Simulation summary

Task: estimate the a Pourbaix diagram (r²SCAN+rVV10, with tabulated energies of ions and oxides) result for monoclinic GaOSe [P2_1].
Answer: maximum percentage of non-O, non-H atoms lost to dissolution or gas evolution at pH 1 from −0.7 to 0.7 V 100 %, Pilling–Bedworth ratio for the O-containing solids formed at the material's least stable point from −0.7 to 0.7 V at pH 1 0.0 and maximum aqueous decomposition free energy ΔG_pbx between −0.7 and 0.7 V at pH 1 0.57 eV atom⁻¹

Task: estimate the a Pourbaix diagram (r²SCAN, with tabulated energies of ions and oxides) result for tetragonal CuBiOTe [P4/nmm].
Answer: maximum percentage of non-O, non-H atoms lost to dissolution or gas evolution at pH 1 from −0.7 to 0.7 V 100 %, Pilling–Bedworth ratio for the O-containing solids formed at the material's least stable point from −0.7 to 0.7 V at pH 1 0.0 and maximum aqueous decomposition free energy ΔG_pbx between −0.7 and 0.7 V at pH 1 0.70 eV atom⁻¹